Simulation summary

Calculations on YIrGa (001) [No. 62] (3.8 Å thick film) with HSE06 (remark: doubtful) yield a mean density of states in a window of roughly ±0.2 eV centred on E$_{F}$ of 0.398 states/eV per atom. Calculations on beta-PdH with r2SCAN+rVV10 yield an atomic volume of 8.5 A^3/atom. Experimentally, PdH (Fm-3m) has a volume of 8.12 Å³/atom (diffraction). Calculations on the IrSi (011)/Au (111) interface with r2SCAN+rVV10 yield a separation work of 2.43 J m-2, an adhesion work (no more than twice the surface energy of the metal) of 2.43 J m-2, a contact angle of 11 ° and an interfacial separation of 1.89 Å. Calculations on Y5O4(TeO3)2Cl3 [C2/m] with r2SCAN yield a Bader partial charge averaged over Y sites of 2.26 e, a Bader partial charge averaged over Te sites of 2.38 e, a Bader partial charge averaged over Cl sites of -0.78 e and a Bader partial charge averaged over O sites of -1.37 e. With AMSET without the carriers' screening of phonons (r2SCAN's bands fitted to HSE06's, with spin-orbit coupling), we obtain for HfI$_{2}$ [No. 194] (temperature: 600, bands: hse06, carriers: electrons, doping: 19) a Seebeck coefficient calculated with AMSET at 600 K and an electron concentration of 10¹⁹ cm⁻³ of -452 uV/K, an n-type PF_max at 600 K calculated with AMSET of 76.4 μW/(cm K²), a maximum n-type power factor along the best axis at 600 K (AMSET) of 76.5 μW/(cm K²), a ratio of the maximum n-type power factor along the best axis to the worst-axis power factor at the same carrier concentration (AMSET, 600 K) of 1.0 and a peak n-type ZT at 600 K with an assumed lattice thermal conductivity of 2.38. With WC, we obtain for ordered TiIrSi$_{0.5}$Ge$_{0.5}$ [No. 187] a mean density of states in a window of roughly ±0.4 eV centred on E$_{F}$ of 0.667 states/eV per atom. With r2SCAN, we obtain for Mg4Pt2GaSi [P-6m2] an imaginary part of the dielectric constant due to interband transitions at 3 eV of 12 and an imaginary part of the dielectric constant due to interband transitions at 5 eV of 7.7. Calculations on La2Rh2CuGe3 [Amm2] with r2SCAN yield an elastic constant C$_{11}$ of 200 GPa, an elastic constant C$_{12}$ of 72.0 GPa, an elastic constant C$_{13}$ of 76.5 GPa, an elastic constant C$_{22}$ of 177 GPa, an elastic constant C$_{23}$ of 78.5 GPa and an elastic constant C$_{33}$ of 167 GPa. Calculations on Pb$_{2}$Sn$_{3}$HgTe$_{6}$ [No. 12] with r2SCAN yield a lattice parameter a of 19.86 Å, a lattice constant b of 4.518 Å, a c of 8.930 Å, a D$_{calc}$ of 7.385 g cm⁻³, an average distance from each atom to its closest neighbor of 3.145 Å and a β angle of the conventional unit cell of 103.0 °. With r2SCAN, we obtain for Nb$_{3}$TeI$_{3}$Cl$_{4}$ [No. 156] a bandgap (r2SCAN, SOC not included) of 0.96 eV. Calculations on ordered ZrIrSi$_{0.75}$Ge$_{0.25}$ [No. 6] (-4.5% strain along [100], no Poisson relaxation) with HSE06 yield a mean density of states in a window of roughly ±0.4 eV centred on E$_{F}$ of 0.420 states/eV per atom, a strain-induced change in total energy of 38.61 meV per atom and an applied uniaxial stress (σ > 0 for tension) of -17.75 GPa. With HSE06, we obtain for S on Al's site in amorphous HfAl2O5 (mean over sites) (remark: this method missed its lab check; a learned potential made the glass) a vertical defect level above E$_{v}$, charge state +2 to +1 of 3.10 eV, an energy separation from the vertical +2 → +1 level up to the conduction band edge of 2.63 eV, a vertical defect level above E$_{v}$, charge state 0 to +1 of 0.64 eV and an energy separation from the vertical 0 → +1 level up to the conduction band edge of 5.09 eV. With r2SCAN+rVV10, we obtain for a neutral Ge vacancy in GeNbTe6 [C2/m] (Ge-rich) a defect formation energy of 0.54 eV. With PET-MAD-S 1.6 (machine-learned potential), we obtain for Cs$_{2}$AgRhF$_{6}$ [No. 225] (remark: without LO-TO splitting) a top zone-centre optical mode of 482 cm-1. Calculations on Sc8C4O [R-3m] with r2SCAN yield an elastic constant C$_{11}$ of 252 GPa, an elastic constant C$_{12}$ of 65.6 GPa, an elastic constant C$_{13}$ of 42.3 GPa, an elastic constant C$_{33}$ of 206 GPa, an elastic constant C$_{44}$ of 55.5 GPa and an elastic constant C$_{14}$ of 15.8 GPa. With r2SCAN, we obtain for AgCo$_{2}$Se$_{4}$ [No. 227] (remark: metallic, and in good metals electrons carry most of the heat) a ratio of bulk modulus to shear modulus of 3.85, a P-wave velocity V$_{P}$ of 4.30 km s⁻¹, a speed of sound (transverse waves) of 1.89 km s⁻¹, an average sound velocity of 2.13 km s⁻¹, a Debye temperature of 238 K and a glass limit of κ$_{lat}$ of 0.63 W/mK. With r2SCAN, we obtain for Y$_{2}$MoRu$_{3}$ [No. 166] a V$_{zz}$(Y) of 3.78 ×10²¹ V/m², an Y-site field-gradient asymmetry parameter of 0.00, a V$_{zz}$(Mo) of -2.21 ×10²¹ V/m², a Mo-site field-gradient asymmetry parameter of 0.00, an absolute value of the nuclear quadrupole coupling constant of molybdenum of 1.18 MHz and a highest Mo NQR frequency of 0.353 MHz. Calculations on La$_{2}$MgSnO$_{6}$ [No. 148] with HSE06 yield a calculated direct band gap of 6.09 eV. With r2SCAN, we obtain for V$_{14}$MoIr [No. 123] an elastic constant C$_{11}$ of 313 GPa, an elastic constant C$_{12}$ of 143 GPa, an elastic constant C$_{13}$ of 148 GPa and an elastic constant C$_{33}$ of 304 GPa. With HSE06, we obtain for reidite (ZrSiO$_{4}$) [No. 88] (biaxially strained by +0.8% in the (001) plane) a lowest Γ-point phonon frequency excluding acoustic modes (imaginary reported as negative) of 200.6 cm-1. Calculations on the point defect H$_{i}$ in PrOBr [No. 129] (under the most favorable growth conditions for the defect) with r2SCAN+rVV10 with HSE06 band edges yield a formation energy at the VBM for charge state +1 of -1.17 eV, a formation energy at the VBM for charge state 0 of 3.21 eV and a formation energy at the VBM for charge state -1 of 6.15 eV. Calculations on Hg$_{3}$(SO$_{4}$)$_{2}$(OH)$_{2}$·H$_{2}$O [No. 15] with r2SCAN+rVV10 yield a V$_{zz}$(S) of 3.41 ×10²¹ V/m², a S-site field-gradient asymmetry parameter of 0.13, an absolute value of the nuclear quadrupole coupling constant of sulfur of 5.72 MHz and a highest S NQR frequency of 2.87 MHz. With r2SCAN+rVV10, we obtain for R-3 MgPSe3(0001) on C2/c ZnSiO3(100) an ideal work of separation (W$_{sep}$) of 0.48 J m-2, a shortest interatomic distance across the interface of 2.53 Å and an interface dipole of -0.84 eV. Calculations on glassy Fe$_{71}$Co$_{7}$B$_{22}$ with r2SCAN (remark: a learned potential made the glass) yield a material density of 7.401 g cm⁻³, an average CN of 12.22, a mean bond length ⟨d⟩ of 2.452 Å and an energy of formation from the elements of 0.005 eV/atom. Calculations on Ba$_{4}$ZnIn$_{3}$ [No. 123] with r2SCAN yield an E$_{f}$ of -0.43 eV/atom. With MACE-MPA-0 (machine-learned potential), we obtain for InBi$_{2}$S$_{4}$ [No. 55] (remark: doubtful: it relaxed to a cell whose proportions differ from the given one's by over 8%) an E$_{f}$ of -0.34 eV/atom. With r2SCAN, we obtain for SmCdGa [No. 189] (remark: without LO-TO splitting) a top zone-centre optical mode of 170 cm-1. With r2SCAN+rVV10, we obtain for CsRbSe$_{5}$ [No. 8] a number of electrons in occupied 5p states per Cs atom of 6.0, a Cs 5p-band center vs. VBM (occupied states) of -8.38 eV, a number of electrons in occupied 4p states per Rb atom of 6.0, a Rb 4p-band center vs. VBM (occupied states) of -11.20 eV, a number of electrons in occupied 4p states per Se atom of 4.4 and a Se 4p-band center vs. VBM (occupied states) of -2.76 eV. Calculations on BiHgO$_{3}$ [No. 146] with r2SCAN yield an E$_{f}$ of -0.74 eV/atom. With r2SCAN, we obtain for KNaBa2(BO3)2 [C2/m] a m$_{e}$* of 0.65 m_e. Calculations on Co$_{2}$ZrGe$_{2}$ [No. 139] (biaxially strained by +1.6% in the (110) plane) with HSE06 (remark: without LO-TO splitting) yield a top zone-centre optical mode of 341 cm-1. With r2SCAN+U, we obtain for kieserite-type MnSeO$_{4}$·H$_{2}$O (absolute temperature 300 K) a frequency at 50% cumulative lattice thermal conductivity for 100 nm grains of 63 cm-1.